Simulation summary

Task: estimate the r²SCAN with the coupling to phonons result for Ga₂Zn₂Ba (space group I4/mmm) (spin-orbit: if heavy).
Answer: linear specific heat coefficient γel (r2SCAN, incl. any SOC correction) 7.21 mJ/(mol K²)

Q: What does r²SCAN give for the (010) surface of Sr16Sn7TeO32 (space group P2/m)?
A: The surface energy σ is 0.86 J m⁻².

Task: estimate the r²SCAN result for PdBa₂H₄ (space group Pnma).
Answer: G 23.4 GPa, Young's modulus E 58.9 GPa, Poisson's ratio σ 0.26, ρ_calc 5.40 g cm⁻³, incompressibility K 40.6 GPa and A^U 0.04

Q: What does HSE06+D3 give for WN₁₆S₁₅F₄₈ (space group Cm)?
A: The magnetization M is 0.00 μ_B/atom.

Q: What does r²SCAN give for TiP-type HfP?
A: The Hf 5d contribution to N(EF) in states per eV per Hf atom is 0.45 and the P 3p contribution to N(EF) in states per eV per P atom is 0.047.

Q: What does r²SCAN give for CrIr3 (space group Pm-3m)?
A: The magnetization M is 0.33 μ_B/atom.

Task: estimate the r²SCAN result for K2YNb5O15 (space group Cmmm).
Answer: B/G 1.98, speed of sound (longitudinal) 7.94 km/s, sound velocity vT (shear mode) 4.37 km/s, average elastic wave velocity vm 4.87 km/s, Debye temperature TD 610 K and κph,min 1.6 W/m-K

Task: estimate the r²SCAN+rVV10 with HSE06 band edges result for the point defect Hᵢ in AlCuBr₄ (space group P4̄2c).
Answer: number of unpaired electrons in the +1 charge state 0.00, number of unpaired electrons in the 0 charge state 1 and number of unpaired electrons in the -1 charge state 0.00

Measurements on CuAlCOCl4 (P-1) find a volume of 24.41 Å³/atom (298 K, diffraction).
Task: estimate the MACE-MPA-0+D3(BJ) (machine-learned potential) result for CuAlCOCl4 (space group P-1) (remark: doubtful).
Answer: volume 24.6 Å³/atom

Q: What does r²SCAN+U give for MgTi3O6 (space group R-3)?
A: The effective mass of electrons is 4.70 m₀.

Q: What does r²SCAN+U give for BaAg2NiF6 (space group P21/c)?
A: The shortest Ni–F bond length is 1.98 Å, the shortest Ag–F bond length is 2.36 Å and the shortest Ba–F bond length is 2.53 Å.

Q: What does r²SCAN+U give for Sr2FeMoO6 (space group C2/m)?
A: The Fe magnetic moment is 3.95 μ_B and the Mo magnetic moment is -0.46 μ_B.